Computed values

When FeCo2Ni in #225 is calculated with r2SCAN, the mean atomic volume is 11.1 Å³ per atom. When the B2 PrHg(110)/tetragonal MnF2(100) interface is calculated with r²SCAN+rVV10, the shortest nearest-neighbour distance across the interface is 2.37 angstrom and the dipole potential step across the interface is -0.84 eV. We ran r2SCAN on LaRe4GeSi in #38 and found that its density of states at the Fermi energy including spin-orbit interaction is 0.46 per eV per atom. We ran r²SCAN+rVV10 on MgGe2Bi2 in #139 and found that its crystallographic density Dx is 7.46 g/cm3, its decomposition energy ΔEd (compound minus competing phases) is 310 meV per atom, its atomization energy per atom is 2.80 eV atom⁻¹ and its total density of states (TDOS) at EF is 0.42 per eV per atom. When Fm-3m KBr(100) on I4/mmm Na4OI2(001) is calculated with r²SCAN+rVV10, the work of interfacial separation is 0.335 J m-2, the shortest nearest-neighbour distance across the interface is 3.22 angstrom and the dipole potential step across the interface is -0.673 eV. When a neutral Ca-site vacancy in Ca3Ga2Si3O12 garnet (Ca-rich) is calculated with r2SCAN, the formation energy before relaxation is 11.34 eV and the change in total magnetization is 2 Bohr magnetons. When InSbS in #12 is calculated with r²SCAN+rVV10, the RMS atomic displacement (In, a axis, 298 K) is 0.148 angstrom, the √⟨u_b²⟩ of In at 298 K is 0.121 angstrom, the rms thermal displacement of In atoms parallel to c at 298 K is 0.123 angstrom, the RMS atomic displacement (Sb, a axis, 298 K) is 0.152 angstrom, the √⟨u_b²⟩ of Sb at 298 K is 0.126 angstrom and the rms thermal displacement of Sb atoms parallel to c at 298 K is 0.124 angstrom. We ran r²SCAN+U on Mn2Fe5Si8O24 in Pnnm and found that its E_hull is 22 meV per atom and its crystallographic density Dx is 3.61 g/cm3. We ran PET-OMat-S (machine-learned potential) on Ta2Nb2Ru5 in #71 and found that its mean atomic volume is 15.9 Å³ per atom. We ran r2SCAN on hexagonal YGaO3 in #185 (at 600 K) and found that its cubic anharmonic force as a percentage of the harmonic force at classical thermal displacements is 21, its % of heat-carrying phonon scattering from 4ph processes is 7 and its percentage contribution of tunneling to thermal conductivity is 17. We ran PBEsol, with HSE06's band energies on ZnAl2GeN4 in #31 (carriers: both) and found that its hole mobility μh along the most favorable axis, calculated with full matrix elements is 70 cm² V⁻¹ s⁻¹, its μ(m*_DOS/m0)^(3/2) for holes is 130 cm² V⁻¹ s⁻¹, its hole momentum relaxation time is 31 fs, its p-type Seebeck coefficient magnitude predicted by that model for 10¹⁸ carriers/cm³ is 570 uV/K, its percentage of hole resistivity due to acoustic phonon scattering (rounded to the nearest 5%) is 20 % and its hole density-of-states effective mass (HSE06 bands) is 2.56 m_0. When Sb2S7 in P-1 (-2% biaxial strain in the (001) plane) is calculated with PET-MAD-S 1.6+D3(BJ) (machine-learned potential), the mean atomic volume is 25.3 Å³ per atom. When Hf2CoB2 in #65 is calculated with r2SCAN, the n(Hf 5d) per atom summed over filled states is 3.0, the mean energy of the filled hafnium 5d states measured from the Fermi level is -2.67 eV, the n(Co 3d) per atom summed over filled states is 7.7, the mean energy of the filled cobalt 3d states measured from the Fermi level is -2.24 eV, the n(B 2p) per atom summed over filled states is 2.6 and the mean energy of the filled boron 2p states measured from the Fermi level is -3.78 eV. We ran PBEsol+DMFT at 600 K with a fixed double counting, paramagnetic on V4Pd5Cu in P4/m (double counting: fixed, bands: pbesol, kelvin: 600) and found that its Eg (DMFT, paramagnetic) is 0.0 eV, its m*/m_DFT from DMFT is 1.88, its DMFT Sommerfeld coefficient per mole of formula units is 59.4 mJ/(mol K²), its largest long-lived local moment along one axis in paramagnetic DMFT is 1.10 Bohr magnetons and its largest unscreened (instantaneous) local moment along one axis within DMFT is 2.25 Bohr magnetons. When MgLaYAl in #216 is calculated with AM05, the calculated band gap is 0.00 eV. When P-6m2 WC(11-20) on Fd-3m C(110), fit 4 is calculated with r²SCAN+rVV10, the shortest nearest-neighbour distance across the interface is 1.60 angstrom. We ran r2SCAN on ZrTi2GaC in #123 and found that its spontaneous magnetization is 0.15 T and its spin polarization at EF is -10 %. When ordered Mg0.5Hg0.5Te in #122 is calculated with derived from r²SCAN and from the RPA on the volume (on r²SCAN's orbitals), the RPA-induced shrinkage is 1.9 %. When double perovskite Ca2LaNbO6 is calculated with r2SCAN, the unsigned quadrupole coupling constant (QCC) of La is 81.0 MHz, the maximum lanthanum nuclear quadrupole resonance (NQR) frequency is 16.5 MHz, the principal component of the electric field gradient at the niobium site is -4.20 ×10²¹ V/m², the ηQ(Nb) is 0.73, the unsigned quadrupole coupling constant (QCC) of Nb is 32.5 MHz and the maximum niobium nuclear quadrupole resonance (NQR) frequency is 5.17 MHz. When C34H44 in #2 (at 4.5 GPa) is calculated with HSE06+D3, the calculated direct gap Eg,dir is 1.844 eV. When Rb3Ho(BO3)2 in #164 is calculated with r2SCAN, the effective mass of holes in the a–b plane is 1.5 m_0. We ran r2SCAN on Rh2FeGa in #225 and found that its optical absorption per unit volume of a small spherical particle in water between 400 and 700 nm is 9.4 μm²/μm³ and its optical absorption per unit volume of a small spherical particle in water between 700 and 1350 nm is 4.3 μm²/μm³. When the monoclinic CuAl(001)/orthorhombic In4Se3(010) interface is calculated with r²SCAN+rVV10, the shortest nearest-neighbour distance across the interface is 2.44 angstrom and the dipole potential step across the interface is 0.08 eV. We ran r²SCAN+rVV10 shifted to the HSE06 gap on BaSr2Eu2Cl10 in I4/mmm and found that its RI (long-wavelength limit) is 1.69, its high-frequency dielectric constant is 2.85, its index of refraction at 589 nm is 1.71, its birefringence Δn at long wavelengths is 0.001, its birefringence Δn at 589 nm is 0.001 and its V-number is 43. When MnWO4 in P2/c is calculated with PBE, the lattice parameter b is 5.814 angstrom, the c-axis lattice parameter is 5.015 angstrom and the lattice angle β is 91.09 °. In experiments on it, a = 4.83, b = 5.76, c = 4.998 Å (300 K, neutron powder diffraction, on the paper's own axes). We ran SevenNet-0 (machine-learned potential) on PbSnBeSe3 in #11 and found that its Voigt–Reuss–Hill shear modulus is 14.55 GPa, its modulus of elasticity (Hill average) is 37.07 GPa, its ν_VRH is 0.274, its isotropic aggregate VP is 2.852 km/s, its transverse acoustic velocity vT in polycrystalline form is 1.592 km/s and its Debye temperature from elastic constants is 174.7 K. We ran r2SCAN on TbPd2Ge2 in I4/mmm and found that its average atomic basin volume of terbium from Bader analysis is 17.6 Å^3, its average atomic basin volume of palladium from Bader analysis is 18.9 Å^3 and its average atomic basin volume of germanium from Bader analysis is 17.8 Å^3. When Ba3Zn5Sc2O11 in #216 is calculated with r2SCAN, the average Bader charge of Ba is 1.55 e, the average Bader charge of Zn is 1.24 e, the average Bader charge of Sc is 2.09 e and the average Bader charge of O is -1.36 e. We ran r2SCAN on K3AcPu2O9 in #156 and found that its heat of formation is -2.67 eV atom⁻¹. We ran r²SCAN and r²SCAN+rVV10 on K4BaBr6 in #63 and found that its high-frequency dielectric constant is 2.67, its real part of the refractive index is 1.63, its birefringence δ is 0.026, its reflectivity below the band gap is 0.058, its electronic polarizability is 33.3 Å³ per formula unit and its highest polar longitudinal optical phonon frequency is 174 1/cm. When I-42d MgSiAs2(001) on F-43m GaAs(100), fit 2 is calculated with HSE06 (remark: not checked against measurements), the band offset VBM(MgSiAs2) − VBM(GaAs) is -0.26 eV and the band offset CBM(MgSiAs2) − CBM(GaAs) is 0.15 eV. We ran HSEsol on aluminum nitride and found that its heat of formation is -1.60 eV atom⁻¹. When AlN (P63mc) is measured, the formation enthalpy is -318 kJ/mol (hexagonal, 298 K).